Calculated properties

Task: estimate the r2SCAN result for CuGaRhO4 (P4122) (at 600 K).
Answer: κL along a 2.7 W/(m K), lattice thermal conductivity along the b axis 2.7 W/(m K) and lattice thermal conductivity along the c axis 2.5 W/(m K)

Q: What does r2SCAN give for Mn3Sn2 (Pnma, orthorhombic) (600 K) (remark: metallic, and in good metals electrons carry most of the heat; by PBEsol, their part is 5.6 W/(m K) at 300 K; the lattice part leaves out scattering by electrons, so may be too high)?
A: The κ_lat is 1.1 W/(m K), the lattice thermal conductivity κl in the absence of isotopic disorder is 1.1 W/(m K), the lattice thermal conductivity at a grain size of 100 nm is 0.94 W/(m K), the phononic thermal diffusivity is 0.49 mm²/s, the isochoric volumetric heat capacity is 2.22 MJ/(m³ K) and the heat-capacity-weighted anharmonic linewidth-to-frequency ratio in percent is 4.6.

Q: What does r2SCAN give for moganite (SiO2) (300 K)?
A: The κ_lat is 5.9 W/(m K), the lattice thermal conductivity κl in the absence of isotopic disorder is 5.9 W/(m K), the lattice thermal conductivity at a grain size of 100 nm is 4.7 W/(m K), the phononic thermal diffusivity is 3.1 mm²/s, the isochoric volumetric heat capacity is 1.93 MJ/(m³ K) and the heat-capacity-weighted anharmonic linewidth-to-frequency ratio in percent is 1.8.
In the lab, SiO2 (amorphous, fused silica) shows a thermal conductivity of 1.4 W/(m K) (bulk).

Q: What does r2SCAN give for MgRh2SnO6 (R3) (at 300 K)?
A: The κL along a is 25 W/(m K), the lattice thermal conductivity along the b axis is 25 W/(m K) and the lattice thermal conductivity along the c axis is 28 W/(m K).

Q: What does r2SCAN give for Li2ZrTeO6 (R3, rhombohedral) (300 K)?
A: The κ_lat is 7.3 W/(m K), the lattice thermal conductivity κl in the absence of isotopic disorder is 7.3 W/(m K), the lattice thermal conductivity at a grain size of 100 nm is 5.1 W/(m K), the phononic thermal diffusivity is 2.5 mm²/s, the isochoric volumetric heat capacity is 2.87 MJ/(m³ K) and the heat-capacity-weighted anharmonic linewidth-to-frequency ratio in percent is 2.1.
Experimentally, Li2ZrTeO6 (R3) has a thermal conductivity of 4.14 W/(m K) (in the basal plane, 295 K).

Q: What does r2SCAN+rVV10 give for Sn2WO5 (P21/c, monoclinic) (600 K)?
A: The κ_lat is 0.86 W/(m K), the lattice thermal conductivity κl in the absence of isotopic disorder is 0.86 W/(m K), the lattice thermal conductivity at a grain size of 100 nm is 0.81 W/(m K), the phononic thermal diffusivity is 0.36 mm²/s, the isochoric volumetric heat capacity is 2.36 MJ/(m³ K) and the heat-capacity-weighted anharmonic linewidth-to-frequency ratio in percent is 8.0.

Q: What does r2SCAN+U give for FeP3O11 (C2/c, monoclinic) (300 K)?
A: The κ_lat is 2.8 W/(m K), the lattice thermal conductivity κl in the absence of isotopic disorder is 2.8 W/(m K), the lattice thermal conductivity at a grain size of 100 nm is 2.1 W/(m K), the phononic thermal diffusivity is 1.4 mm²/s, the isochoric volumetric heat capacity is 1.94 MJ/(m³ K) and the heat-capacity-weighted anharmonic linewidth-to-frequency ratio in percent is 1.8.

Q: What does r2SCAN give for CaB6O10 (P21/c, monoclinic) (300 K)?
A: The κ_lat is 2.2 W/(m K), the lattice thermal conductivity κl in the absence of isotopic disorder is 2.2 W/(m K), the lattice thermal conductivity at a grain size of 100 nm is 1.9 W/(m K), the phononic thermal diffusivity is 1.0 mm²/s, the isochoric volumetric heat capacity is 2.08 MJ/(m³ K) and the heat-capacity-weighted anharmonic linewidth-to-frequency ratio in percent is 2.1.

Task: estimate the r2SCAN result for EuMoO4F (P21/c, monoclinic) (600 K).
Answer: κL along a 1.3 W/(m K), lattice thermal conductivity along the b axis 1.2 W/(m K) and lattice thermal conductivity along the c axis 1.5 W/(m K)

Task: estimate the r2SCAN+rVV10 result for ScPSe4 (C2/m, monoclinic) (600 K).
Answer: κL along a 1.6 W/(m K), lattice thermal conductivity along the b axis 0.84 W/(m K) and lattice thermal conductivity along the c axis 0.37 W/(m K)

Q: What does r2SCAN give for Heusler Co2MnSi (Fm-3m, cubic) (600 K) (remark: metallic, and in good metals electrons carry most of the heat; by PBEsol, their part is 67 W/(m K) at 300 K; the lattice part leaves out scattering by electrons, so may be too high)?
A: The κ_lat is 14 W/(m K), the lattice thermal conductivity κl in the absence of isotopic disorder is 14 W/(m K), the lattice thermal conductivity at a grain size of 100 nm is 12 W/(m K), the phononic thermal diffusivity is 3.9 mm²/s, the isochoric volumetric heat capacity is 3.68 MJ/(m³ K) and the heat-capacity-weighted anharmonic linewidth-to-frequency ratio in percent is 0.83.

Q: What does r2SCAN give for BaAl2SiS6 (P1) (at 600 K)?
A: The κL along a is 0.74 W/(m K), the lattice thermal conductivity along the b axis is 0.78 W/(m K) and the lattice thermal conductivity along the c axis is 0.71 W/(m K).

Q: What does r2SCAN give for α-Ti (P63/mmc, hexagonal) (600 K) (remark: metallic, and in good metals electrons carry most of the heat; by r2SCAN, their part is 16 W/(m K) at 300 K; the lattice part leaves out scattering by electrons, so may be too high)?
A: The κL along a is 7.4 W/(m K), the lattice thermal conductivity along the b axis is 7.4 W/(m K) and the lattice thermal conductivity along the c axis is 8.4 W/(m K).

Task: estimate the r2SCAN result for ordered ZnTe0.2Se0.8 (R3m, rhombohedral) (300 K).
Answer: κL along a 12 W/(m K), lattice thermal conductivity along the b axis 12 W/(m K) and lattice thermal conductivity along the c axis 9.0 W/(m K)

Task: estimate the r2SCAN+rVV10 result for AgGaTeSe (I212121, orthorhombic) (300 K).
Answer: κ_lat 0.59 W/(m K), lattice thermal conductivity κl in the absence of isotopic disorder 0.60 W/(m K), lattice thermal conductivity at a grain size of 100 nm 0.54 W/(m K), phononic thermal diffusivity 0.41 mm²/s, isochoric volumetric heat capacity 1.46 MJ/(m³ K) and heat-capacity-weighted anharmonic linewidth-to-frequency ratio in percent 5.9

Task: estimate the r2SCAN result for AgCuPS4 (I-4, tetragonal) (300 K) (remark: metallic, and in good metals electrons carry most of the heat; the lattice part leaves out scattering by electrons, so may be too high).
Answer: κL along a 1.4 W/(m K), lattice thermal conductivity along the b axis 1.4 W/(m K) and lattice thermal conductivity along the c axis 1.2 W/(m K)

Q: What does r2SCAN give for SrNiOS (P4/nmm, tetragonal) (300 K)?
A: The κ_lat is 5.6 W/(m K), the lattice thermal conductivity κl in the absence of isotopic disorder is 5.6 W/(m K), the lattice thermal conductivity at a grain size of 100 nm is 4.6 W/(m K), the phononic thermal diffusivity is 2.6 mm²/s, the isochoric volumetric heat capacity is 2.17 MJ/(m³ K) and the heat-capacity-weighted anharmonic linewidth-to-frequency ratio in percent is 4.3.

Task: estimate the r2SCAN result for B2 VRu (Pm-3m, cubic) (600 K) (remark: metallic, and in good metals electrons carry most of the heat; the lattice part leaves out scattering by electrons, so may be too high).
Answer: κ_lat 7.5 W/(m K), lattice thermal conductivity κl in the absence of isotopic disorder 7.6 W/(m K), lattice thermal conductivity at a grain size of 100 nm 6.6 W/(m K), phononic thermal diffusivity 2.5 mm²/s, isochoric volumetric heat capacity 3.03 MJ/(m³ K) and heat-capacity-weighted anharmonic linewidth-to-frequency ratio in percent 2.5

Task: estimate the r2SCAN+rVV10 result for NbSe2Cl2 (P-1, triclinic) (300 K).
Answer: κ_lat 4.6 W/(m K), lattice thermal conductivity κl in the absence of isotopic disorder 4.7 W/(m K), lattice thermal conductivity at a grain size of 100 nm 2.8 W/(m K), phononic thermal diffusivity 2.9 mm²/s, isochoric volumetric heat capacity 1.61 MJ/(m³ K) and heat-capacity-weighted anharmonic linewidth-to-frequency ratio in percent 1.4

Task: estimate the r2SCAN result for bridgmanite (MgSiO3) (Pnma) (at 300 K).
Answer: κL along a 15 W/(m K), lattice thermal conductivity along the b axis 16 W/(m K) and lattice thermal conductivity along the c axis 16 W/(m K)
When it is measured, the thermal conductivity is 5.1 W/(m K) (polycrystal, 295 K).

Q: What does r2SCAN give for Cu2MgSnSe4 (P-42m, tetragonal) (300 K)?
A: The κ_lat is 5.2 W/(m K), the lattice thermal conductivity κl in the absence of isotopic disorder is 5.2 W/(m K), the lattice thermal conductivity at a grain size of 100 nm is 2.5 W/(m K), the phononic thermal diffusivity is 3.1 mm²/s, the isochoric volumetric heat capacity is 1.64 MJ/(m³ K) and the heat-capacity-weighted anharmonic linewidth-to-frequency ratio in percent is 2.3.

Q: What does r2SCAN+rVV10 give for 2H-WTe2 (300 K)?
A: The κL along a is 26 W/(m K), the lattice thermal conductivity along the b axis is 26 W/(m K) and the lattice thermal conductivity along the c axis is 2.3 W/(m K).

Q: What does r2SCAN give for AlB12C2 (Cm, monoclinic) (600 K)?
A: The κL along a is 16 W/(m K), the lattice thermal conductivity along the b axis is 18 W/(m K) and the lattice thermal conductivity along the c axis is 16 W/(m K).

Q: What does r2SCAN give for Pr2Sn2O7 (Fd-3m) (at 600 K)?
A: The κ_lat is 3.1 W/(m K), the lattice thermal conductivity κl in the absence of isotopic disorder is 3.1 W/(m K), the lattice thermal conductivity at a grain size of 100 nm is 2.2 W/(m K), the phononic thermal diffusivity is 1.1 mm²/s, the isochoric volumetric heat capacity is 2.81 MJ/(m³ K) and the heat-capacity-weighted anharmonic linewidth-to-frequency ratio in percent is 5.5.

Task: estimate the r2SCAN result for Sr2TcO4 (I4/mmm, tetragonal) (300 K).
Answer: κL along a 6.2 W/(m K), lattice thermal conductivity along the b axis 6.2 W/(m K) and lattice thermal conductivity along the c axis 5.2 W/(m K)

Task: estimate the r2SCAN result for Mg2TaN3 (Cmc21) (at 600 K).
Answer: κL along a 14 W/(m K), lattice thermal conductivity along the b axis 14 W/(m K) and lattice thermal conductivity along the c axis 17 W/(m K)

Task: estimate the r2SCAN result for SrCaAl2Si2N6 (P1, triclinic) (600 K).
Answer: κ_lat 6.2 W/(m K), lattice thermal conductivity κl in the absence of isotopic disorder 6.2 W/(m K), lattice thermal conductivity at a grain size of 100 nm 4.1 W/(m K), phononic thermal diffusivity 2.0 mm²/s, isochoric volumetric heat capacity 3.03 MJ/(m³ K) and heat-capacity-weighted anharmonic linewidth-to-frequency ratio in percent 2.3

Task: estimate the r2SCAN+rVV10 result for MnIn2SeS3 (P1, triclinic) (300 K).
Answer: κ_lat 5.2 W/(m K), lattice thermal conductivity κl in the absence of isotopic disorder 5.2 W/(m K), lattice thermal conductivity at a grain size of 100 nm 2.7 W/(m K), phononic thermal diffusivity 3.4 mm²/s, isochoric volumetric heat capacity 1.51 MJ/(m³ K) and heat-capacity-weighted anharmonic linewidth-to-frequency ratio in percent 1.4

Q: What does r2SCAN+U give for CaCoP2O7 (P-1, triclinic) (600 K)?
A: The κ_lat is 1.4 W/(m K), the lattice thermal conductivity κl in the absence of isotopic disorder is 1.4 W/(m K), the lattice thermal conductivity at a grain size of 100 nm is 1.4 W/(m K), the phononic thermal diffusivity is 0.45 mm²/s, the isochoric volumetric heat capacity is 3.13 MJ/(m³ K) and the heat-capacity-weighted anharmonic linewidth-to-frequency ratio in percent is 7.6.

Q: What does r2SCAN+U give for Cu2NiSiO5 (C2/m) (at 300 K)?
A: The κ_lat is 5.2 W/(m K), the lattice thermal conductivity κl in the absence of isotopic disorder is 5.2 W/(m K), the lattice thermal conductivity at a grain size of 100 nm is 3.2 W/(m K), the phononic thermal diffusivity is 1.9 mm²/s, the isochoric volumetric heat capacity is 2.67 MJ/(m³ K) and the heat-capacity-weighted anharmonic linewidth-to-frequency ratio in percent is 2.9.

Task: estimate the r2SCAN result for CaO2 (C2/c, monoclinic) (300 K).
Answer: κL along a 11 W/(m K), lattice thermal conductivity along the b axis 11 W/(m K) and lattice thermal conductivity along the c axis 10 W/(m K)

Q: What does r2SCAN+U give for Gd5V2O12 (C2, monoclinic) (600 K)?
A: The κ_lat is 3.4 W/(m K), the lattice thermal conductivity κl in the absence of isotopic disorder is 3.4 W/(m K), the lattice thermal conductivity at a grain size of 100 nm is 2.6 W/(m K), the phononic thermal diffusivity is 1.2 mm²/s, the isochoric volumetric heat capacity is 2.92 MJ/(m³ K) and the heat-capacity-weighted anharmonic linewidth-to-frequency ratio in percent is 4.9.